DFT results

compound & symmetry & observed & method & remark & bulk modulus [GPa] \\
\hline
Er2CCl2 & P-3m1 & - & MACE-MPA-0+D3(BJ) (machine-learned potential) & - & 36 \\
Y4RuIr & C2/c & - & DFT-r2SCAN & - & 67 \\
monoclinic CoGe & - & - & DFT-r2SCAN & - & 169 \\
K$_{2}$Cu$_{4}$S$_{3}$ & C2/m, #12 & - & DFT-r2SCAN & - & 47 \\
Fe$_{2}$Rh & Cmmm, #65 & - & DFT-r2SCAN & - & 210 \\
CaMg3In2 & C2/m & - & DFT-r2SCAN & - & 39 \\
CaCuZn3 & Cmcm & - & DFT-r2SCAN & - & 66 \\
Ba$_{2}$TiSe$_{3}$S & Immm, #71 & - & r2SCAN+rVV10 & - & 57 \\
NaLiTe & F$\bar{4}$3m, #216 & - & DFT-PBEsol & - & 23 \\
Ca$_{4}$NiCu$_{3}$ & Pmm2, #25 & - & PET-OMat-S (machine-learned potential) & - & 39 \\
K2Ti4O9 & P21/m & - & r2SCAN+U & - & 82 \\
Ca$_{2}$Cu$_{3}$Zn & R$\bar{3}$m, #166 & - & SevenNet-0 (machine-learned potential) & - & 60 \\
TaAu$_{4}$ & I4/mmm, #139 & - & DFT-r2SCAN & - & 169 \\
ErPS & Pnma & - & DFT-r2SCAN & - & 90 \\
rock-salt LaS & Fm-3m & bulk modulus = 89 GPa (powder, synchrotron X-ray diffraction in a diamond anvil cell) & PET-MAD, Reuss's bound at 300 K, on a structure that the potential relaxed and DFT didn't & - & 85 \\
YMnC & P42/mmc & - & DFT-PBEsol & not the ground state & 111 \\
tetragonal PdO & P4$_{2}$/mmc, #131 & - & DFT-PBEsol & - & 184 \\
Nb$_{2}$MoB$_{2}$ & P4/mbm, #127 & - & DFT-r2SCAN & - & 274 \\
Y$_{2}$HfTaN$_{4}$ & P2/m, #10 & - & DFT-r2SCAN & - & 237 \\
ZrAuGaAl & Pmmm, #47 & - & DFT-r2SCAN & - & 127 \\
V2Ni4Al3Ga3 & I4/mmm & - & PET-OMat-S (machine-learned potential) & - & 150 \\
Ca2ZnP2 & Cmc21 & - & DFT-r2SCAN & - & 59 \\
Mg$_{2}$InN & P6$_{3}$/mmc, #194 & - & DFT-r2SCAN & - & 66 \\
LaCu2SnN & Cmcm & - & DFT-r2SCAN & - & 99 \\